Calculated properties

Compound & Symmetry & System & Theory & Remark & E_f [eV per atom] & lab value \\
\hline
MgPt2Ni & #65 & - & MACE-MPA-0 (machine-learned potential) & - & -0.5 & - \\
K2ZnCl4 (KZC) & #62 & - & r²SCAN+rVV10 & - & -2.0 & - \\
LiV3O8 (lithium trivanadate) & #11 & - & r²SCAN+D4 & - & -2.5 & - \\
NbV4Mo & #216 & - & DFT-r2SCAN & - & -0.1 & - \\
La2Sc3Ni5 & P4/nmm & - & DFT-r2SCAN & - & -0.3 & - \\
Er5Ir4Si10 & #127 & - & DFT-r2SCAN & - & -1.0 & - \\
TiCo2P2 & #164 & - & DFT-r2SCAN & - & -0.8 & - \\
WAgPtNi & #119 & - & optB86b-vdW & - & 0.2 & - \\
BaGa3Al4 & #123 & - & DFT-r2SCAN & - & -0.3 & - \\
BiSc3O6 & #14 & - & r²SCAN+rVV10 & - & -3.2 & - \\
ZnCdTi2O6 & #146 & 1/1 superlattice & WC & doubtful: it includes the strain energy of another functional's geometry & -2.5 & - \\
Na2ZnSi & #63 & - & DFT-r2SCAN & - & -0.1 & - \\
Sn7Ge5Si2 & Cm & - & N12 & doubtful: it includes the strain energy of another functional's geometry & 0.1 & - \\
Zn3S2Te & P3m1 & - & DFT-PBEsol & - & -0.6 & - \\
cubic scandium trifluoride & - & - & revPBE & - & -3.9 & formation enthalpy = -1629.2 kJ/mol (298 K) \\
Mg4HgTe5 & #160 & - & MACE-MPA-0 (machine-learned potential) & - & -0.8 & - \\
Na2SnF6 (sodium hexafluorostannate) & #136 & - & DFT-r2SCAN & - & -2.9 & - \\
Pt3SO5 & #146 & - & HSE06+D3(BJ) & - & -0.4 & - \\
Cu2HgSnSe2Te2 & #42 & - & DFT (LDA) & - & -0.2 & - \\
CrPaTe4 & #12 & - & r²SCAN+rVV10 & - & -0.7 & - \\
MgTi2Ir5B2 & #127 & - & DFT-r2SCAN & - & -0.7 & - \\
tetragonal lanthanum oxychloride & - & - & vdW-DF3-opt2 & - & -3.4 & formation enthalpy = -1028 kJ/mol (powder, 298 K, oxide melt drop solution calorimetry) \\
CoNiAl2 & #225 & - & AM05 & - & -0.6 & - \\
LiSr4Bi3O12 & #229 & - & DFT-PBEsol & - & -1.8 & - \\